Calculated properties

Compound, Space group, System, Theory, Result, expt.
InNi2Ca, Pmma, -, DFT (r2SCAN), E_above_hull 7 meV atom⁻¹; cohesive energy per atom 3.73 eV per atom; DOS(EF) 0.68 per eV per atom; unrenormalized Sommerfeld coefficient γ0 6.44 mJ/(mol K²); crystallographic density Dx 6.31 g/cm³, -
ordered In0.5Al0.5P0.5As0.5, P-4m2, -, DFT (r2SCAN), frequency of the lowest Γ-point optical mode (negative values denote imaginary frequencies) 58.52 cm^-1; directionally averaged linear coefficient of thermal expansion (CTE) at 300 K 4.617 10⁻⁶/K; overall Grueneisen parameter (T = 300 K) 0.658; isobaric heat capacity Cp at T = 300 K 44.68 J/(mol K); entropy S at T = 298.15 K 58.18 J/(mol K), -
Ga2Cu2Y, P4/nmm, -, DFT (r2SCAN), E_above_hull 1 meV atom⁻¹; cohesive energy per atom 4.00 eV per atom; DOS(EF) 0.45 per eV per atom; unrenormalized Sommerfeld coefficient γ0 5.35 mJ/(mol K²); crystallographic density Dx 7.03 g/cm³, -
Fe2Ni2SrO7, I4/mmm, -, r2SCAN+U, E_above_hull 90 meV atom⁻¹; DOS(EF) 0.19 per eV per atom; unrenormalized Sommerfeld coefficient γ0 5.4 mJ/(mol K²); crystallographic density Dx 5.57 g/cm³, -
Sn4PdCo, P4/mmm, -, DFT (r2SCAN), E_above_hull 29 meV atom⁻¹; cohesive energy per atom 3.79 eV per atom; DOS(EF) 0.39 per eV per atom; unrenormalized Sommerfeld coefficient γ0 5.46 mJ/(mol K²); crystallographic density Dx 8.46 g/cm³, -
PdPtSi, P4/nmm, -, PBEsol+DMFT, coefficient of the T-linear term in the electronic heat capacity 1.128 mJ/(mol K²), -
CuCo3Pd2Se8, R3m, -, DFT (r2SCAN), E_above_hull 16 meV atom⁻¹; cohesive energy per atom 3.67 eV per atom; DOS(EF) 0.49 per eV per atom; unrenormalized Sommerfeld coefficient γ0 16.1 mJ/(mol K²); crystallographic density Dx 6.93 g/cm³, -
ScYOSe2, P4/nmm, -, DFT (r2SCAN), 50 K vibrational entropy 15.5 J/(mol K); 100 K vibrational entropy 51.0 J/(mol K); 200 K vibrational entropy 110.5 J/(mol K); 298 K vibrational entropy 153.0 J/(mol K); 600 K vibrational entropy 235.0 J/(mol K); 1000 K vibrational entropy 297.5 J/(mol K), -
WTa14Ti, Cmmm, -, DFT (r2SCAN), E_above_hull 21 meV atom⁻¹; cohesive energy per atom 7.75 eV per atom; DOS(EF) 1.21 per eV per atom; unrenormalized Sommerfeld coefficient γ0 45.6 mJ/(mol K²); crystallographic density Dx 16.1 g/cm³; ΔEf with SOC -0.003 eV per atom, -
Al2PtCo3Cu2, Pmmm, -, PBEsol+DMFT, coefficient of the T-linear term in the electronic heat capacity 100.56 mJ/(mol K²), -
ZnCr2C, R-3m, -, PBEsol+DMFT, coefficient of the T-linear term in the electronic heat capacity 12.492 mJ/(mol K²), -
cupric telluride (CuTe), C2/m, -, DFT (r2SCAN), E_above_hull 17 meV atom⁻¹; cohesive energy per atom 3.16 eV per atom; DOS(EF) 0.52 per eV per atom; unrenormalized Sommerfeld coefficient γ0 2.44 mJ/(mol K²); crystallographic density Dx 6.80 g/cm³; ΔEf with SOC -0.073 eV per atom, "CuTe (Pmmn): cohesive energy = 578 kJ/mol (heats of formation), formation enthalpy = -23.5 kJ/mol (at 298 K, from the electromotive force of cells); CuTe (orthorhombic, Pmmn): density = 7.09 g/cm³ (298 K)"
CaAlH5, P21/c, -, DFT (r2SCAN), 50 K vibrational entropy 3.5 J/(mol K); 100 K vibrational entropy 16.1 J/(mol K); 200 K vibrational entropy 43.4 J/(mol K); 298 K vibrational entropy 68.6 J/(mol K); 600 K vibrational entropy 137.9 J/(mol K); 1000 K vibrational entropy 208.6 J/(mol K), -
GaSr2GeAs, P2_1/m, -, r2SCAN+rVV10, E_above_hull 88 meV atom⁻¹; cohesive energy per atom 3.66 eV per atom; DOS(EF) 0.014 per eV per atom; unrenormalized Sommerfeld coefficient γ0 0.15 mJ/(mol K²); crystallographic density Dx 4.49 g/cm³, -
Ti6Co5Rh, Immm, -, DFT (r2SCAN), E_above_hull 1 meV atom⁻¹; cohesive energy per atom 5.24 eV per atom; DOS(EF) 0.64 per eV per atom; unrenormalized Sommerfeld coefficient γ0 18.0 mJ/(mol K²); crystallographic density Dx 6.96 g/cm³, -
IrTiSi, Pnma, -, "r2SCAN, quasi-harmonic to first order, at constant pressure, with the electrons' part, if any", "CP (r²SCAN, T = 300 K) 68.7 J/(mol K)", -
Hf2GaAl5, Pbam, -, DFT (r2SCAN), E_above_hull 45 meV atom⁻¹; cohesive energy per atom 4.59 eV per atom; DOS(EF) 0.40 per eV per atom; unrenormalized Sommerfeld coefficient γ0 7.60 mJ/(mol K²); crystallographic density Dx 6.98 g/cm³; ΔEf with SOC -0.399 eV per atom, -
Sr2CuO3, Immm, +1.2% biaxial strain in the (001) plane, PBEsol+DMFT, coefficient of the T-linear term in the electronic heat capacity 2.568 mJ/(mol K²), -
FeTaB, P-62m, -, DFT (r2SCAN), CV at 50 K 8.1 J/(mol K); CV at 100 K 26.4 J/(mol K); CV at 200 K 49.2 J/(mol K); CV at 298 K 60.0 J/(mol K); CV at 600 K 70.5 J/(mol K); CV at 1000 K 73.2 J/(mol K), -
CrNbP, P-62m, "(10-10) facet, 5.5 Å film", PBEsol+DMFT, coefficient of the T-linear term in the electronic heat capacity 13.851 mJ/(mol K²), -
Cr3BaRb2F12, R-3m, -, r2SCAN+U, E_above_hull 32 meV atom⁻¹; DOS(EF) 0.24 per eV per atom; unrenormalized Sommerfeld coefficient γ0 10.1 mJ/(mol K²); crystallographic density Dx 3.99 g/cm³, -
NiRh2Sr2, Immm, -, PBEsol+DMFT, coefficient of the T-linear term in the electronic heat capacity 14.790 mJ/(mol K²), -
CoTi2, I4/mcm, -, PBEsol+DMFT, coefficient of the T-linear term in the electronic heat capacity 11.091 mJ/(mol K²), "CoTi2 (Fd-3m): Sommerfeld coefficient = 5.85 mJ/(mol K²) (by heat capacity, on a single crystal)"
In2Rh, P4/mmm, -, PBEsol+DMFT, coefficient of the T-linear term in the electronic heat capacity 3.624 mJ/(mol K²), -